With r2SCAN-L, we obtain for Ag7Ga2 (P-3m1) (-1% uniaxial strain along [0001]) an electronic DOS in a window of about ±0.2 eV centered on the Fermi energy of 0.287 states/eV per atom, a strain energy of 0.309 meV atom⁻¹ and a σ (uniaxial, tension positive) of -1.073 GPa. With LAK, we obtain for Mo4TaW3 (No. 47) (+1.5% biaxial strain in the (100) plane, other dimensions held) an electronic DOS in a window of about ±0.2 eV centered on the Fermi energy of 0.461 states/eV per atom. Calculations on IrCoNi2Si2 (P4mm) (on the lattice of IrPdNi2Si2) with PBEsol yield an electronic DOS in a window of about ±0.2 eV centered on the Fermi energy of 1.012 states/eV per atom, a DOS spin polarization near E_F of -56.39 % and a largest on-site spin moment of 0.834 μB. Calculations on Au3Mg4 (I4/mmm) with rMS-RPBEl yield an electronic DOS in a window of about ±0.2 eV centered on the Fermi energy of 0.310 states/eV per atom. With HSE06, we obtain for PdRh2Si2 (No. 127) an electronic DOS in a window of about ±0.2 eV centered on the Fermi energy of 0.295 states/eV per atom. With HSE06, we obtain for C2InNb4O (No. 187) an electronic DOS in a window of about ±0.2 eV centered on the Fermi energy of 0.301 states/eV per atom. With r²SCAN, we obtain for Al3Co2Sr (No. 191) (remark: doubtful) an electronic DOS in a window of about ±0.2 eV centered on the Fermi energy of 0.656 states/eV per atom. Calculations on MgPb2Se5Sn2 (No. 166) with TPSS yield an electronic DOS in a window of about ±0.2 eV centered on the Fermi energy of 0.018 states/eV per atom. Calculations on a slab cut parallel to the (0001) plane of Li (about 15 Å thick, with Mn for the outermost Li) with r²SCAN yield an electronic DOS in a window of about ±0.2 eV centered on the Fermi energy of 0.572 states/eV per atom, a DOS spin polarization near E_F of -26.06 % and a largest on-site spin moment of 4.231 μB. Calculations on C5MoSi3Ta (No. 156) with r²SCAN (remark: doubtful: the average over energy may be far from the value at the Fermi level itself, and can even change the other way) yield an electronic DOS in a window of about ±0.2 eV centered on the Fermi energy of 0.298 states/eV per atom. With PBEsol, we obtain for MgZrZn (P4/nmm) (+1.5% shear strain between [100] and [001]) an electronic DOS in a window of about ±0.2 eV centered on the Fermi energy of 0.559 states/eV per atom, a strain energy of 0.794 meV atom⁻¹ and a shear stress τ of 0.860 GPa. With mBEEF, we obtain for the (10-10) surface of Mg3Y3Pt2Al (P-62m) (19.3 Å film) (remark: doubtful) an electronic DOS in a window of about ±0.2 eV centered on the Fermi energy of 0.706 states/eV per atom. Calculations on BaGeIr (No. 129) (+1.5% biaxial strain in the (001) plane) with HSE06 (remark: doubtful: it relaxed to a cell whose proportions differ from the given one's by over 8%) yield an electronic DOS in a window of about ±0.2 eV centered on the Fermi energy of 0.602 states/eV per atom, a strain energy of 5.802 meV atom⁻¹ and a mean biaxial stress (tension positive) of 2.014 GPa. With HSE06, we obtain for NiS (No. 166) an electronic DOS in a window of about ±0.2 eV centered on the Fermi energy of 0.505 states/eV per atom and a mean Fermi speed of 5.606 10⁵ m/s. Calculations on AgGa3 (No. 123) with HSE06 yield an electronic DOS in a window of about ±0.2 eV centered on the Fermi energy of 0.331 states/eV per atom and a mean Fermi speed of 15.04 10⁵ m/s. With optB88-vdW, we obtain for PdRh2Sb (No. 139) an electronic DOS in a window of about ±0.2 eV centered on the Fermi energy of 0.977 states/eV per atom and a mean Fermi speed of 3.183 10⁵ m/s. With SCAN, we obtain for beta1-AlCu3 (+0.5% uniaxial strain along [111]) an electronic DOS in a window of about ±0.2 eV centered on the Fermi energy of 0.256 states/eV per atom and a mean Fermi speed of 12.23 10⁵ m/s. Calculations on Ag2In2SbSn (No. 115) with PBEsol yield an electronic DOS in a window of about ±0.2 eV centered on the Fermi energy of 0.379 states/eV per atom, a Voigt–Reuss–Hill shear modulus of 5.26 GPa, an aggregate Young's modulus Y (VRH) of 15.36 GPa, an elastic tensor component C11 of 73.06 GPa, an elastic tensor component C12 of 68.24 GPa and an elastic tensor component C13 of 53.86 GPa. With HSE12, we obtain for Al2CoFe (No. 225) (at 5 GPa) an electronic DOS in a window of about ±0.2 eV centered on the Fermi energy of 0.220 states/eV per atom and a mean Fermi speed of 8.598 10⁵ m/s. With r²SCAN, we obtain for HfMoRuTa (No. 99) an electronic DOS in a window of about ±0.2 eV centered on the Fermi energy of 0.707 states/eV per atom, a mean Fermi speed of 4.193 10⁵ m/s, a free-carrier plasma energy averaged over all directions of 5.624 eV, an intraband plasma frequency ω_p (E ∥ ab) of 5.854 eV, a ħω_p,c of 5.132 eV and a ρ × λ (directional average) of 8.625 10⁻¹⁶ Ω m². With TPSS, we obtain for CSnTiZr (No. 186) an electronic DOS in a window of about ±0.2 eV centered on the Fermi energy of 0.447 states/eV per atom. With r²SCAN, we obtain for Ca2Pt3Sn (R-3m) an electronic DOS in a window of about ±0.2 eV centered on the Fermi energy of 0.447 states/eV per atom, a free-carrier plasma energy averaged over all directions of 5.100 eV, an intraband plasma frequency ω_p (E ∥ ab) of 4.034 eV, a ħω_p,c of 6.744 eV, a ρ × λ (directional average) of 13.10 10⁻¹⁶ Ω m² and a ρλ figure of merit for basal-plane transport of 18.76 10⁻¹⁶ Ω m². Calculations on CrB-type SiZr (+1% biaxial strain in the (010) plane) with HISS yield an electronic DOS in a window of about ±0.2 eV centered on the Fermi energy of 0.209 states/eV per atom, a strain energy of 3.996 meV atom⁻¹ and a mean biaxial stress (tension positive) of 3.602 GPa. With HSE06+D3(BJ), we obtain for C3Si2 (No. 74) (+2.4% biaxial strain in the (010) plane) (remark: doubtful: the k-mesh, or the interpolation on it, may be too coarse) an electronic DOS in a window of about ±0.2 eV centered on the Fermi energy of 0.201 states/eV per atom. Calculations on ordered Ta0.5Nb0.5P (No. 25) (-0.75% biaxial strain in the (010) plane) with HSE06 yield an electronic DOS in a window of about ±0.2 eV centered on the Fermi energy of 0.067 states/eV per atom, a strain energy of 1.946 meV atom⁻¹ and a mean biaxial stress (tension positive) of -2.780 GPa. Calculations on a (10-10)-oriented surface of PtTe2Ti6 (No. 189) (6.2 Å film) with HSE06 yield an electronic DOS in a window of about ±0.2 eV centered on the Fermi energy of 0.923 states/eV per atom. Calculations on Al3Pt2TiW2 (No. 99) with r²SCAN yield an electronic DOS in a window of about ±0.2 eV centered on the Fermi energy of 0.427 states/eV per atom. With r²SCAN, we obtain for L12 AlNi3 (-1% biaxial strain in the (001) plane) an electronic DOS in a window of about ±0.2 eV centered on the Fermi energy of 0.586 states/eV per atom, a mean Fermi speed of 3.126 10⁵ m/s, a DOS spin polarization near E_F of -64.36 %, a largest on-site spin moment of 0.329 μB, a strain energy of 1.751 meV atom⁻¹ and a mean biaxial stress (tension positive) of -2.494 GPa. When unstrained AlNi3 (cubic Cu3Au type (L1_2), Pm-3m) is measured, the ordered moment is 0.075 μB (for Ni, magnetisation). Calculations on AuPtSb2 (No. 164) (on the lattice of PtAuBi2) with PBEsol yield an electronic DOS in a window of about ±0.2 eV centered on the Fermi energy of 0.482 states/eV per atom and a mean Fermi speed of 6.078 10⁵ m/s. With r²SCAN, we obtain for the (010) surface of ZrMoSi (Pnma) (3.5 Å film) an electronic DOS in a window of about ±0.2 eV centered on the Fermi energy of 0.681 states/eV per atom. With r²SCAN, we obtain for CCrN2V2 (No. 139) (on the lattice of CrNb2CN2) an electronic DOS in a window of about ±0.2 eV centered on the Fermi energy of 0.734 states/eV per atom, a DOS spin polarization near E_F of 78.56 % and a largest on-site spin moment of 2.763 μB. Calculations on Ag3Pt4Zn (No. 139) (on the lattice of Mg3Pt4Zn) with r2SCAN+D3(BJ)-ATM yield an electronic DOS in a window of about ±0.2 eV centered on the Fermi energy of 0.388 states/eV per atom.